Computed values

r²SCAN+rVV10 run on Cs3Ga2S4 (cesium gallium sulfide) (C2/c, no. 15) finished: cell volume per atom = 32.2 Å^3/atom
GGA-PBEsol run on YScS2 (yttrium scandium sulfide) (R-3m, no. 166) finished: cell volume per atom = 18.7 Å^3/atom
rVV10 run on ordered In0.5Ga0.5S (R3m, no. 160), -1% uniaxial strain parallel to [0001] finished: cell volume per atom = 24.5 Å^3/atom
HSE run on La4PdPtSi6 (C2) finished: cell volume per atom = 21.6 Å^3/atom
r²SCAN run on B11 ZrAg (P4/nmm) finished: cell volume per atom = 20.0 Å^3/atom; vs experimental value: volume 19.85 Å³/atom (diffraction)
HSE run on Hf6MoSi (hafnium molybdenum silicide) (Pm-3, no. 200) finished: cell volume per atom = 20.2 Å^3/atom
r²SCAN+rVV10 run on LiHBrCl (Cm, no. 8) finished: cell volume per atom = 21.8 Å^3/atom
r²SCAN run on intermetallic Ti4NbGa3 (I4/mcm, no. 140) finished: cell volume per atom = 16.4 Å^3/atom
GGA-PBEsol run on Sr2YInAg2Se6 (Cm, no. 8) finished: cell volume per atom = 24.8 Å^3/atom
r²SCAN run on intermetallic Sr3Cu4Au2 (C2/m, no. 12) finished: cell volume per atom = 23.2 Å^3/atom
DFT-LDA run on Sr2ZrO2S2 (I4/mmm, no. 139) finished: cell volume per atom = 18.3 Å^3/atom
r²SCAN+rVV10 run on Ta2Se3S (P-1) finished: cell volume per atom = 21.9 Å^3/atom
r²SCAN run on langasite-type La3Zn3Ge2SbO14 finished: cell volume per atom = 13.7 Å^3/atom; vs experimental value: La3Zn3Ge2SbO14 (C2): volume 13.53 Å³/atom (diffraction)
SevenNet-l3i5 (machine-learned potential) run on ordered In0.25Al0.5Ga0.25Sb0.75As0.25 (Pm, no. 6), biaxial ε∥ = +1%, (001) plane finished: cell volume per atom = 30.4 Å^3/atom
HSE run on In3Ga2As4Sb (R3m), -1% biaxial strain in the (0001) plane finished: cell volume per atom = 27.1 Å^3/atom
r²SCAN run on intermetallic CoCuSn4 (P4/mmm, no. 123) finished: cell volume per atom = 20.7 Å^3/atom